Computed values

KBeH3 (No. 62), temperature: 300 by PET-OMAD, anharmonic (SCPH), at 300 K (on a structure that the potential relaxed and DFT didn't) → volume at 300 K from SCPH with a machine-learned potential 13.66 Å^3/atom [measured: KBeH3 (P21/c): volume = 16.82 Å³/atom (diffraction)]
RbMnCrSe2 (No. 156) by DFT (r2SCAN) → largest atomic magnetic moment 4.04 μ_B, magnetic polarization J 0.00 T, FM stabilisation energy against the most favourable competing order -374 meV per magnetic atom
zinc-blende boron phosphide (No. 216) by DFT (r2SCAN) → effective mass of electrons 0.30 m_e [measured: electron mass = 0.67 m_e (zincblende, 300 K)]
YNiBN (No. 129) by DFT (r2SCAN) → α_sol (flat surface) 52 %, quasi-static Q_LSPR (−ε_1/ε_2) at 532 nm 0.00, 532 nm reflectivity 36 %, visible light transmittance of a film 10 nm thick 46 %, reflectivity difference ΔR between polarisations at λ = 532 nm 8 points, plasma frequency anisotropy ω_p,mid/ω_p,max along the principal axes 0.99